Simulation summary

## ordered Mg0.25Zn0.75S (space group P-43m)
HSE06 hybrid DFT results
calculated minimum direct band gap: 3.58 eV
calculated E_g (with SOC): 3.56 eV
measured: Mg0.25Zn0.75S (alloy, P63mc): band gap 3.95 eV (film, 300 K, optical transmission)

## K10PbHf3Mo12O48 (space group R-3)
HSE06 hybrid DFT results
calculated minimum direct band gap: 4.06 eV
calculated E_g (with SOC): 4.03 eV
calculated lowest direct bandgap including spin-orbit interaction: 4.03 eV

## Ba3NF3 (space group P2_1/m)
r²SCANh results
calculated minimum direct band gap: 2.54 eV
calculated E_g (with SOC): 2.17 eV
D_calc: 5.05 g cm⁻³
formation energy ΔE_cp relative to the most competing phases: 41 meV/atom

## C36H42O2 (space group P-1)
HSE06 hybrid DFT results
calculated minimum direct band gap: 2.66 eV
calculated E_g (with SOC): 2.62 eV

## Ba2CaPo3 (space group P-3m1)
r²SCAN+rVV10 results
calculated minimum direct band gap: 2.29 eV
calculated E_g (with SOC): 0.91 eV

## Ra4CeMn3O12 (space group R-3m)
HSE06 hybrid DFT results
calculated minimum direct band gap: 3.70 eV
calculated E_g (with SOC): 3.62 eV

## C9H10NO9Sm (space group P-1)
HSE06 hybrid DFT results
remark: 4f levels left out
calculated minimum direct band gap: 3.75 eV

## Bi6SeO12 (space group R-3)
HSE06 hybrid DFT results
calculated minimum direct band gap: 3.19 eV

## Ag(HF2)F3 (space group P-1)
HSE06 hybrid DFT results
calculated minimum direct band gap: 1.80 eV

## CaMg2AsP (space group P2_1/m)
HSE06 hybrid DFT results
calculated minimum direct band gap: 2.00 eV

## AgCuHgSnSe4 (space group I-4)
HSE06 hybrid DFT results
calculated minimum direct band gap: 0.27 eV
calculated E_g (with SOC): 0.18 eV
calculated lowest direct bandgap including spin-orbit interaction: 0.18 eV

## KNaB12H12 (space group P1)
HSE06 hybrid DFT results
calculated minimum direct band gap: 6.52 eV
calculated E_g (with SOC): 6.48 eV

## CrTaO4 (space group I41md)
HSE06 hybrid DFT results
calculated minimum direct band gap: 4.06 eV
calculated E_g (with SOC): 4.02 eV
measured: CrTaO4 (alloy, P42/mnm): band gap 2.82 eV (UV-vis diffuse reflectance)